Calculated properties

crystal & space group & system & method & remark & computed band gap [eV] & measured \\
\hline
Ba2ZrSe2S2 & I4/mmm & - & DFT-HSE06 & - & 1.15 & - \\
ordered Mg$_{0.25}$Hg$_{0.75}$Se & P$\bar{4}$3m & - & DFT-r2SCAN & - & 0.29 & - \\
half-Heusler PbPdZr & - & - & DFT-HSE06 & - & 0.52 & - \\
ordered Sr$_2$NCl$_{0.5}$I$_{0.5}$ & R$\bar{3}$m & - & WC & - & 1.80 & - \\
AlDy$_3$S$_6$ & Cmc2$_1$ & - & HSE06+D3 & 4f levels left out & 3.05 & - \\
Bi$_{1.267}$Sb$_{0.733}$Te$_3$ & R$\bar{3}$m & random-alloy phase & DFT-HSE06 & - & 0.67 & - \\
AlLa$_4$O$_{12}$Sc$_3$ & P$\bar{1}$ & - & DD-RSH-CAM with spin-orbit coupling & - & 7.14 & - \\
CaCuPtSi$_2$ & I$\bar{4}$m2 & under biaxial strain of +2.4% in the (001) plane, other dimensions fixed & DFT-HSE06 & - & 0.00 & - \\
spinel MnCr2S4 & Fd-3m & - & optB86b-vdW & - & 0.22 & - \\
Ag$_2$GeS$_3$SeSr & P1 & - & DFT-HSE06 & - & 1.25 & - \\
Cs2MgSn3Se8 & P212121 & on the r2SCAN+rVV10 structure & PBEsol-1/2 & - & 2.02 & band gap = 1.92 eV (orthorhombic) \\
BeHg$_4$Te$_5$ & Cm & (010) face, 6.7 Å thin film & DFT-PBEsol & - & 0.94 & - \\
RbMg4As3 & P4/mmm & on the lattice of RbMg4Sb3 & DD-RSH-CAM & - & 1.71 & - \\
gallium dibromide & R3c & - & DFT-HSE06 & - & 4.13 & - \\
Pd7Te4 & P21212 & - & DFT-HSE06 & - & 0.00 & - \\
nickel tantalate & P4$_2$/mnm & - & GW (G₀W₀@r2SCAN) & - & 3.96 & - \\
K$_2$O$_4$PbZn & P2/m & - & DFT-r2SCAN & - & 1.52 & - \\
ferroelectric lithium tantalate & R3c & - & DFT-HSE06 & - & 5.44 & band gap = 4.71 eV (UV absorption edge) \\
Sm2O3 & Ia-3 & no spin & DFT-HSE06 & 4f levels left out & 5.28 & Sm2O3 (cubic, Ia-3): band gap = 5.0 eV \\
Al$_2$Sc$_2$Y & Cmcm & - & DFT-r2SCAN & - & 0.00 & - \\
Mo0.875W0.125O3 & P21/c & random alloy & DFT-HSE06 & - & 2.81 & - \\
calcite-type magnesium carbonate & - & - & DFT-HSE06 & - & 7.16 & - \\
C$_{14}$H$_{15}$IO$_4$S & P$\bar{1}$ & - & DFT-HSE06 & - & 4.36 & - \\
AgAuLa$_2$ & Pm & - & DFT-r2SCAN & - & 0.00 & - \\